According to r2SCAN+U, CuCrO4 (Cmcm) has a maximum magnetic moment on an individual atom of 0.68 μB, a μ0M of 0.00 T and an energy advantage of parallel spin alignment over the best alternative arrangement of -6 meV per magnetic atom.
At the PBE level, tetragonal CuMn2AlSe4 (P-4m2, tetragonal) shows a maximum magnetic moment on an individual atom of 3.51 μB and a μ0M of 0.00 T.
At the r2SCAN+rVV10 level, tetragonal CsMn2AsTe (I4mm, tetragonal) shows a maximum magnetic moment on an individual atom of 4.06 μB, a μ0M of 0.00 T and an energy advantage of parallel spin alignment over the best alternative arrangement of -364 meV per magnetic atom.
At the r2SCAN+U level, triclinic K7Mn7Sb3O18 (P-1, triclinic) shows a maximum magnetic moment on an individual atom of 4.28 μB, a μ0M of 0.00 T and an energy advantage of parallel spin alignment over the best alternative arrangement of -19 meV per magnetic atom.
At the PBE level, Y4Mn3I (I4/mmm) shows a maximum magnetic moment on an individual atom of 3.67 μB, a μ0M of 0.00 T, a Fermi-level spin polarization magnitude of 0.0 % and an energy advantage of parallel spin alignment over the best alternative arrangement of -7.6 meV per magnetic atom.
At the r2SCAN+U level, Li3Ni2RuO6 (C2/m) shows a maximum magnetic moment on an individual atom of 1.64 μB and a μ0M of 0.00 T.
According to r2SCAN, tetragonal Cs4Rb3Ni2F11 (I4/mmm, tetragonal) has a maximum magnetic moment on an individual atom of 1.69 μB, a μ0M of 0.00 T and an energy advantage of parallel spin alignment over the best alternative arrangement of -77 meV per magnetic atom.
At the r2SCAN level, hexagonal Ti2WN3 (P-62m, hexagonal) shows a maximum magnetic moment on an individual atom of 0.09 μB, a μ0M of 0.12 T, a Fermi-level spin polarization magnitude of 42 % and an energy advantage of parallel spin alignment over the best alternative arrangement of 1.3 meV per magnetic atom.
At the r2SCAN+rVV10 level, trigonal CrAt3 (P-31c, trigonal) shows a maximum magnetic moment on an individual atom of 3.23 μB, a μ0M of 0.24 T and an energy advantage of parallel spin alignment over the best alternative arrangement of 4 meV per magnetic atom.
At the r2SCAN+U level, monoclinic MnIn2CrO7 (C2/m, monoclinic) shows a maximum magnetic moment on an individual atom of 2.71 μB, a μ0M of 0.50 T and an energy advantage of parallel spin alignment over the best alternative arrangement of 13 meV per magnetic atom.
At the r2SCAN+U level, tetragonal Ba4Ti2O5Cl4 (P4/mmm, tetragonal) shows a maximum magnetic moment on an individual atom of 0.62 μB, a μ0M of 0.00 T, a Fermi-level spin polarization magnitude of 0.0 % and an energy advantage of parallel spin alignment over the best alternative arrangement of -7 meV per magnetic atom.
Experimentally, Fe3O4 (Fd-3m) has an ordered moment of 3.6 μB (single crystal, for Fe, 298 K, B (octahedral) site, possibly 1.2% Ti, room temperature uncertain) and a saturation magnetisation of 0.61 T (ceramic, 298 K). According to r2SCAN+U, monoclinic Fe3O4 (C2/m, monoclinic) has a maximum magnetic moment on an individual atom of 3.89 μB, a μ0M of 0.93 T and an energy advantage of parallel spin alignment over the best alternative arrangement of -108 meV per magnetic atom.
At the r2SCAN level, rhombohedral ThCoNi4 (R-3m, rhombohedral) shows a maximum magnetic moment on an individual atom of 1.69 μB, a μ0M of 0.36 T, a Fermi-level spin polarization magnitude of 52 % and an energy advantage of parallel spin alignment over the best alternative arrangement of 66 meV per magnetic atom.
At the r2SCAN+U level, monoclinic LiCrTcO4 (Pc, monoclinic) shows a maximum magnetic moment on an individual atom of 2.38 μB, a μ0M of 0.00 T and an energy advantage of parallel spin alignment over the best alternative arrangement of -99.5 meV per magnetic atom.
According to r2SCAN, monoclinic BaTcTeO6 (P2/c, monoclinic) has a maximum magnetic moment on an individual atom of 1.54 μB, a μ0M of 0.00 T and an energy advantage of parallel spin alignment over the best alternative arrangement of -72 meV per magnetic atom.
According to r2SCAN+U+rVV10, triclinic Ca2Co3O8 (P-1, triclinic) (remark: the magnetic order is undecided) has a maximum magnetic moment on an individual atom of 0.90 μB, a μ0M of 0.08 T and an energy advantage of parallel spin alignment over the best alternative arrangement of -4 meV per magnetic atom.
According to PBE, CuAuF5 (C2/c) has a maximum magnetic moment on an individual atom of 0.61 μB, a μ0M of 0.00 T and an energy advantage of parallel spin alignment over the best alternative arrangement of -62 meV per magnetic atom.
At the r2SCAN level, YbScAs (P-62m) shows a maximum magnetic moment on an individual atom of 0.62 μB, a μ0M of 0.31 T, a Fermi-level spin polarization magnitude of 26 % and an energy advantage of parallel spin alignment over the best alternative arrangement of 79 meV per magnetic atom.
According to r2SCAN, orthorhombic KNp2O7 (Cmcm, orthorhombic) has a maximum magnetic moment on an individual atom of 0.84 μB and a μ0M of 0.08 T.
At the r2SCAN+U+rVV10 level, monoclinic Pb2MnNbO6 (Cm, monoclinic) shows a maximum magnetic moment on an individual atom of 3.27 μB, a μ0M of 0.00 T and an energy advantage of parallel spin alignment over the best alternative arrangement of -8 meV per magnetic atom.
According to r2SCAN, orthorhombic W2Mn3B5 (Amm2, orthorhombic) (remark: the magnetic order is undecided) has a maximum magnetic moment on an individual atom of 2.57 μB, a μ0M of 0.00 T, a Fermi-level spin polarization magnitude of 0.0 % and an energy advantage of parallel spin alignment over the best alternative arrangement of -3 meV per magnetic atom.
When CdVO3 (Pnma) is measured, the net moment is 0.2 μB/atom (roughly, at 2 K, by SQUID magnetometry, on a polycrystal). According to r2SCAN+rVV10, orthorhombic CdVO3 (Pnma, orthorhombic) (remark: the magnetic order is undecided) has a maximum magnetic moment on an individual atom of 0.71 μB, a μ0M of 0.18 T and an energy advantage of parallel spin alignment over the best alternative arrangement of 1 meV per magnetic atom.
According to r2SCAN+rVV10, orthorhombic Na2CoS2 (Ibam, orthorhombic) has a maximum magnetic moment on an individual atom of 2.17 μB, a μ0M of 0.00 T and an energy advantage of parallel spin alignment over the best alternative arrangement of -126 meV per magnetic atom.
According to r2SCAN, rhombohedral GdAl2C (R-3m, rhombohedral) has a maximum magnetic moment on an individual atom of 7.10 μB, a μ0M of 0.00 T and a Fermi-level spin polarization magnitude of 0.0 %.